Computed values

* LuCu4Au in F-43m: MACE-MPA-0 (machine-learned potential) volume 14.7 Å³/atom
* Cd2ZnSeTe2 in Cmc21: r2SCAN+D3(BJ)-ATM volume 30.2 Å³/atom
* InS in P-6m2: r2SCAN and r2SCAN+rVV10 electronic permittivity 6.25, ionic permittivity 2.53, refractive index 2.50, birefringence 0.126, reflectance below the gap 0.184, electronic polarisability 8.00 Å³ per formula unit
* K2Zn3(SeO3)4 in C2/c: r2SCAN elastic constant (C44) 15.8 GPa, elastic constant (C55) 16.2 GPa, elastic constant (C66) 5.2 GPa, elastic constant (C15) 0.8 GPa, elastic constant (C25) -5.6 GPa, elastic constant (C35) -5.3 GPa
* CrSb2F in I4/mmm, 121Sb Mössbauer spectrum: r2SCAN isomer shift against InSb (Sb) -2.24 mm/s, quadrupole coupling (Sb) 2.92 mm/s, field gradient Vzz (Sb) -6.65 ×10²¹ V/m², field gradient's asymmetry (Sb) 0.00
* Na3Sr2US6 in C2/m: r2SCAN+rVV10 electron effective mass 10.00 m_e
* amorphous Si19Ga14Ge7Se60: a learned potential density 3.839 g/cm³, number density 34.221 atoms/nm³, mean coordination 2.958
* Cu14AuGe in Amm2: r2SCAN nearest neighbours (Cu–Cu) 2.50 Å, nearest neighbours (Cu–Au) 2.57 Å, nearest neighbours (Cu–Ge) 2.57 Å
* Ag2Hf3OF12 in R-3m: r2SCAN + spin-orbit coupling valence spin splitting 0.00 meV, valence spin splitting coefficient α 0.00 eV Å, conduction spin splitting 0.00 meV, conduction spin splitting coefficient α 0.00 eV Å
* SrMgSn in Pnma: r2SCAN density 4.322 g/cm³, mean distance to the nearest neighbour 3.110 Å, lattice constant a 8.203 Å, lattice constant b 4.898 Å, lattice constant c 8.821 Å, mean distance from the Sn site to its 9 nearest neighbours 3.268 Å [experimental value: a = 8.18, b = 4.92, c = 8.75 Å (diffraction, on the paper's own axes)]
* LaNiGa3 in I4mm, uniaxial strain ε = -0.75% along [001]: mBEEF density of states within about 0.2 eV of the Fermi level 0.475 states/eV per atom
* CaMg2CrN4 in Pmn21, 300 K: r2SCAN frequency below which heat is carried in 100 nm grains (50%) 101 cm-1, frequency below which heat is carried in 100 nm grains (90%) 281 cm-1
* Zr2Ni2GaSb in I-42d: r2SCAN elastic constant (C11) 256 GPa, elastic constant (C12) 77.3 GPa, elastic constant (C13) 76.3 GPa, elastic constant (C33) 252 GPa, elastic constant (C44) 76.4 GPa, elastic constant (C66) 77.2 GPa
* Ca2CuZn4Ga3 in P-4m2: r2SCAN absorption of a small sphere in water (400 to 700 nm) 21 μm²/μm³, absorption of a small sphere in water (700 to 1350 nm) 5.0 μm²/μm³
* Mo5As4(110) surface in I4/m, As termination above Mo: r2SCAN surface energy 1.05 J/m2
* CsEuSiS4 in P212121: r2SCAN+rVV10 other spins edge below the valence band top 0.20 eV, other spins edge above the conduction band bottom 3.66 eV
* Ni6Zn2CN in P4/mmm: r2SCAN plasma frequency 3.20 eV, rms Fermi velocity 2.87 ×10⁵ m/s, resistivity times mean free path 15.1 ×10⁻¹⁶ Ω m², lowest plasma frequency 2.89 eV, highest plasma frequency 3.35 eV, resistivity times mean free path along best axis 13.5 ×10⁻¹⁶ Ω m²
* TaV5Sn2 in P-4m2: r2SCAN + spin-orbit coupling orbital moments (spins along c, Ta) -0.008 μB, orbital moments (spins along [1 −1 0], Ta) -0.012 μB
* Ti4MnInGaAl in Pmmm, j: 0.57, double counting: fixed, bands: pbesol, kelvin: 600: PBEsol+DMFT at 600 K with J = 0.57 eV and a fixed double counting magnetic ions' share of the states at the poorer edge of the gap by DMFT, taken as 0 if there is no gap or a wide band sets it 0.00 %
* MgMn2WO6 in P21/c, 300 K: r2SCAN+U lattice thermal conductivity within one 100 nm grain (a) 1.9 W/(m K), lattice thermal conductivity within one 100 nm grain (b) 2.0 W/(m K), lattice thermal conductivity within one 100 nm grain (c) 2.2 W/(m K)
* tetradymite-type Sb2Te2Se in R-3m: HSE06 + spin-orbit coupling undoped conductivity over relaxation time (600 K) 0.43 ×10¹⁸ per Ω m s, undoped conductivity over relaxation time (900 K) 1.3 ×10¹⁸ per Ω m s
* La5RuTe2(110) surface in Pbam, a half layer of Te termination above 2 La and, on the other side, a half layer of Te termination above La: r2SCAN+rVV10 mean surface energy 0.88 J/m², mean tensile surface stress averaged over directions 0.8 N/m
* Rb2Cd3SnP4 in Cm: HSEsol formation energy -0.31 eV/atom
* C4H5N3O2 in P1: PBEsol+D3(BJ) volume 9.2 Å³/atom [experimental value: volume 9.69 Å³/atom (105 K, diffraction)]
* AcGe3 in P63/mmc: r2SCAN with the coupling to phonons Sommerfeld coefficient γ in r2SCAN 6.60 mJ/(mol K²)
* stannite CuZn2GaSe4 in I-42m: r2SCAN + spin-orbit coupling (remark: The undoped crystal's own electrons and holes change the coefficient by 10 μV/K or more up to 10¹⁸ per cm³ at 900 K, and the second set's often at heavier doping and lower temperature too. Those values hang on the gap, and on giving electrons and holes the same relaxation time. r2SCAN usually makes a gap too narrow. HSE06 gives these bands a gap of 1.73 eV) undoped conductivity over relaxation time (600 K) 0.00026 ×10¹⁸ per Ω m s, undoped conductivity over relaxation time (900 K) 0.014 ×10¹⁸ per Ω m s
* Cs3Nb2Br9 in P63/mmc, 300 K: r2SCAN+rVV10 lattice thermal conductivity 0.42 W/(m K), isotopically pure lattice thermal conductivity 0.42 W/(m K), lattice thermal conductivity in 100 nm grains 0.37 W/(m K), lattice thermal diffusivity 0.35 mm²/s, isochoric heat capacity 1.22 MJ/(m³ K), heat capacity weighted anharmonic linewidth percent of frequency 4.6
* Y3MgAl8 in R3m: r2SCAN field gradient Vzz (Mg) -0.08 ×10²¹ V/m², field gradient's asymmetry (Mg) 0.00, quadrupole coupling size (Mg) 0.400 MHz, highest NQR line (Mg) 0.120 MHz
* LaWN3 in R3m: HSE06 with spin-orbit coupling spin splitting at the conduction edge in HSE06 234 meV, band gap with spin-orbit coupling in HSE06 1.28 eV, spin splitting at the valence edge in HSE06 0.000 meV, linear coefficient of the valence edge's spin splitting in HSE06 0.00 eV Å, excess of the least direct gap over the band gap with spin-orbit coupling in HSE06 1.11 eV, valley splitting of the valence edge in HSE06 0.000 meV [experimental value: LaWN3 (R3c): band gap 1.2 eV (powder)]
* KInZrF6 in P-31c: r2SCAN electrons per atom (filled shells, Zr 4d) 1.5, band centre from the valence band top (filled shells, Zr 4d) -4.90 eV, electrons per atom (filled shells, F 2p) 5.6, band centre from the valence band top (filled shells, F 2p) -3.88 eV
* LaAg2SbSe4 in Imma: r2SCAN+rVV10 shifted to the HSE06 gap refractive index at long wavelengths 3.62, electronic permittivity 13.1, refractive index at 589 nm 4.72, birefringence at long wavelengths 0.073, birefringence at 589 nm 0.419, onset of direct absorption at 1 per μm 1.50 eV
* Li3Sc3SnGe2 in P-62m: r2SCAN absorption of a small sphere in water (400 to 700 nm) 14 μm²/μm³, absorption of a small sphere in water (700 to 1350 nm) 3.3 μm²/μm³